{"formula": "tetragonal titanium tantalum nitride Ti3TaN4", "sg": "P4/mmm", "xc": "a learned potential, on a structure that the potential relaxed and DFT didn't", "mean atomic volume of the structure optimised with a machine-learned potential and not with DFT [A^3/atom]": 9.71, "ΔE_f with both energy and relaxation from an ML potential instead of DFT [eV atom⁻¹]": -1.605, "ΔE_MLIP vs. competing phases (MLIP-relaxed, not DFT-relaxed) [meV atom⁻¹]": 61}
{"formula": "rhombohedral Ca3F2MgN6Zn6", "sg": "R3m", "xc": "a learned potential, on a structure that the potential relaxed and DFT didn't", "mean atomic volume of the structure optimised with a machine-learned potential and not with DFT [A^3/atom]": 12.09, "ΔE_f with both energy and relaxation from an ML potential instead of DFT [eV atom⁻¹]": -1.040, "ΔE_MLIP vs. competing phases (MLIP-relaxed, not DFT-relaxed) [meV atom⁻¹]": 47}
{"formula": "cubic magnesium telluride Mg2Te", "sg": "Fm-3m", "xc": "a learned potential, on a structure that the potential relaxed and DFT didn't", "mean atomic volume of the structure optimised with a machine-learned potential and not with DFT [A^3/atom]": 29.71, "ΔE_f with both energy and relaxation from an ML potential instead of DFT [eV atom⁻¹]": -0.105, "ΔE_MLIP vs. competing phases (MLIP-relaxed, not DFT-relaxed) [meV atom⁻¹]": 608}
{"formula": "trigonal B2BaO6Ti", "sg": "P-3m1", "xc": "a learned potential, on a structure that the potential relaxed and DFT didn't", "mean atomic volume of the structure optimised with a machine-learned potential and not with DFT [A^3/atom]": 12.55, "ΔE_f with both energy and relaxation from an ML potential instead of DFT [eV atom⁻¹]": -2.959, "ΔE_MLIP vs. competing phases (MLIP-relaxed, not DFT-relaxed) [meV atom⁻¹]": 172, "experimental value": "B2BaO6Ti (R-3): volume = 11.92 Å³/atom (diffraction)"}
{"formula": "Ta4Ni3B4", "sg": "P-6m2", "xc": "a learned potential, on a structure that the potential relaxed and DFT didn't", "mean atomic volume of the structure optimised with a machine-learned potential and not with DFT [A^3/atom]": 11.25, "ΔE_f with both energy and relaxation from an ML potential instead of DFT [eV atom⁻¹]": -0.469, "ΔE_MLIP vs. competing phases (MLIP-relaxed, not DFT-relaxed) [meV atom⁻¹]": 202}